Calculated properties

| Crystal | Space group | System | Theory | Remark | Result | experiment |
|---|---|---|---|---|---|---|
| MgTe | F4̄3m, #216 | (1 0 0)-oriented surface, top layer half a plane of Mg, then Te | r²SCAN+rVV10 | - | surface energy 0.64 J/m² | - |
| La3Te4O10Cl5 | P-1 | - | DFT-r2SCAN | - | mean Bader charge (La) 2.22 e; mean Bader charge (Te) 2.40 e; mean Bader charge (Cl) -0.75 e; mean Bader charge (O) -1.25 e | - |
| SrIn2S4 | I422 | - | r²SCAN+D3(BJ)-ATM | - | volume 25.8 Å³ per atom | SrIn2S4 (Fddd): volume = 25.66 Å³/atom (diffraction) |
| YbNi₄Au | F4̄3m, #216 | (1 0 0)-oriented surface, top layer half a plane of Au, then 2 Ni | DFT-r2SCAN | - | surface energy 1.88 J/m² | - |
| WMo₂Te₄Se₂ | P3m1, #156 | holes | r²SCAN+SOC | The undoped crystal's own electrons and holes change the coefficient by 10 μV/K or more up to 10¹⁹ per cm³ at 600 K and up to 10²⁰ at 900 K, and the second set's often at heavier doping and lower temperature too. Those values, of which some even have their sign reversed, hang on the gap, and on giving electrons and holes the same relaxation time. r2SCAN usually makes a gap too narrow. HSE06 gives these bands a gap of 0.71 eV | Seebeck coefficient at 600 K (doping 1e+19 per cm³) 405 μV/K; Seebeck coefficient at 600 K (doping 1e+20 per cm³) 238 μV/K; Seebeck coefficient at 600 K (doping 1e+21 per cm³) 109 μV/K | - |
| SiCaOxNy glass (Si:Ca = 75:25, O:N = 49:51) | - | - | r²SCAN+rVV10 | a learned potential made the glass | electronic dielectric constant 3.25; static dielectric constant 8.83 | - |
| ScSnO₂F | P4mm, #99 | - | DFT-r2SCAN | - | calculated least direct gap slope with log volume 6.02 eV; hydrostatic bulk modulus 37.8 GPa | - |
| Y₂ScSi₆ | P6/mmm, #191 | - | DFT-PBEsol | - | lowest optical phonon at the zone centre (negative if imaginary) 65.96 cm⁻¹ | - |
| SrYCuTe3 | P21/m | - | r²SCAN+rVV10 | - | gap slope with pressure -28.1 meV/GPa; calculated gap slope with log volume 1.15 eV; calculated least direct gap slope with log volume 1.15 eV; hydrostatic bulk modulus 40.9 GPa | - |
| Pb₃TcO₆ | Cmc2₁, #36 | - | r²SCAN+rVV10 | - | nearest neighbours (Tc–O) 1.75 Å; nearest neighbours (Pb–O) 2.26 Å | - |
| LaAgF₄ | P4/mmm, #123 | - | DFT-PBEsol | doubtful | hole mass (harmonic mean over directions) 6.448 m_e | - |
| TlNpBr₅ | C2/c, #15 | - | r²SCAN+rVV10 | - | energy above hull 51 meV/atom; cohesive energy 3.50 eV/atom; density 5.79 g/cm³; formation energy with spin-orbit coupling -1.375 eV/atom | - |
| ScSbO₃ | R3m, #160 | - | DFT-r2SCAN | signs depend on the cell's orientation | Pockels coefficient (r33) -6.11 pm/V; Pockels coefficient (r22) -3.01 pm/V; Pockels coefficient (r51) -1.93 pm/V; Pockels coefficient (r13) -1.86 pm/V | - |
| Ge₃Si | P4̄m2, #115 | - | DFT-r2SCAN | - | vibrational free energy (50 K) 42 meV/atom; vibrational free energy (100 K) 39 meV/atom; vibrational free energy (200 K) 24 meV/atom; vibrational free energy (298 K) 0.0 meV/atom; vibrational free energy (600 K) -115 meV/atom; vibrational free energy (1000 K) -327 meV/atom | - |
| chondrodite (Mg₅Si₂O₈F₂) | - | - | DFT-HSE06 | - | calculated least direct gap 7.02 eV | - |
| In₂AsSb | I4̄2d, #122 | (1 1 0)-oriented surface, 13.4 Å film | DFT-r2SCAN | - | surface energy 0.50 J/m² | - |